Simulation summary

HSE run on tetragonal SrGaBS4 (P4/nbm, no. 125) finished: computed bandgap = 3.63 eV
r²SCAN run on cubic Co3Zn (Pm-3m, no. 221) finished: computed bandgap = 0.00 eV
r²SCAN run on rhombohedral MnFeCo4Ga2 (R-3m, no. 166) finished: computed bandgap = 0.00 eV
HSE run on Sr2CmNbO6 (P21/c) finished: computed bandgap = 4.05 eV
HSE run on tetragonal SrPtBr4 (I-4m2, no. 119) finished: computed bandgap = 2.61 eV
HSE run on monoclinic Ga2B2As3Sb (Cm, no. 8) finished: computed bandgap = 0.38 eV
HSE run on monoclinic C4H16B10 (C2/c, no. 15) finished: computed bandgap = 7.10 eV
r²SCAN+rVV10 run on alpha-beryllium oxide finished: computed bandgap = 8.51 eV; vs expt.: band gap 10.6 eV (wurtzite)
HSE run on Ag2TaSbO6 (Fm-3m) finished: computed bandgap = 3.48 eV
HISS run on CuC2N3 (Cmcm) finished: computed bandgap = 4.40 eV
r²SCAN run on WCr3Ni12 (P4/mmm) finished: computed bandgap = 0.00 eV
SCAN run on rhombohedral Mn3SbON3 (R3m, no. 160) finished: computed bandgap = 0.00 eV